Computed values

At the PBEsol+SOC level, NaCl-type GaTe shows a volume of 24.5 Å³ per atom. As measured, GaTe (C2/m) has a volume of 29.94 Å³/atom (diffraction).

According to rVV10, Ga2NP (P-3m1, #164) has a volume of 18.2 Å³ per atom.

According to DFT-r2SCAN, AgAuS (Cmcm) has a density of 8.92 g/cm³, an energy above competing phases of 12 meV/atom and a cohesive energy of 3.21 eV/atom. Experiment gives AgAuS (petrovskaite) a density of 9.44 g/cm³ (X-ray density).

At the DFT-r2SCAN level, ThIrP (I4_1md, #109) shows a volume of 20.1 Å³ per atom.

At the DFT-HSE06 level, KMgAs (P4/nmm, #129) shows a calculated least direct gap of 1.96 eV, a density of 2.85 g/cm³ and an energy above competing phases of -120 meV/atom.

According to DFT-r2SCAN, IrCuAl2 (P-6m2) (remark: doubtful) has a mean Fermi velocity of 4.992 10⁵ m/s.

According to DFT-PBE, CaSiB2O6 (I4/m, #87) has a density of 3.16 g/cm³, an energy above competing phases of 144 meV/atom and a cohesive energy of 6.37 eV/atom.

At the DFT-r2SCAN level, FeCo2Pt (Fm-3m) shows a calculated band gap of 0.00 eV.

According to VASP (PBE, full mesh), Te–Ga in 4 µm of silicon, doped to 1e15 cm⁻³ has a first level above the valence edge of 0.878 eV, a last level's depth under the conduction edge of 0.276 eV and a log10 of the dark current of -20.2 A/cm².

According to SevenNet-0 (machine-learned potential), a sheet of SbGaSe2Te (R3m) (3 layers) (remark: doubtful: it includes the strain energy of another functional's geometry) has a cleavage energy of -0.17 J/m².

At the DFT-r2SCAN level, CaRuRhP2 (P4/nmm, #129) (remark: the magnetic order is undecided) shows a net magnetic moment of 0.08 μB per atom.

At the DFT (LDA) level, Sr2TiSnO6 (Fm-3m, #225) shows a static dielectric constant of 45.8.

According to DFT-PBEsol, GaBP2 (P3m1, #156) (ε_biax = +3.6% in the (0001) plane) (remark: doubtful) has a mean electron effective mass of 0.36 electron masses.

At the r2SCAN+rVV10 level, KZnSb (P-6m2) shows a volume of 30.8 Å³ per atom. When KZnSb (P63/mmc) is measured, the volume is 31.24 Å³/atom (diffraction).

At the r2SCAN+U level, CaMn2O4 (I41/amd) shows a largest atomic moment of 3.34 μB and a magnetisation of 0.00 T. Experimentally, CaMn2O4 (orthorhombic, Pbcm) has an ordered moment of 3.6 μB (for Mn, 4.2 K).

According to r2SCAN+rVV10, MnNi6BeTe (Amm2, #38) (remark: the magnetic order is undecided) has a largest atomic moment of 3.56 μB, a magnetisation of 0.62 T, a size of the spin polarisation at Fermi level of 18 % and a lead of parallel spins over the best other order of 1 meV per magnetic atom.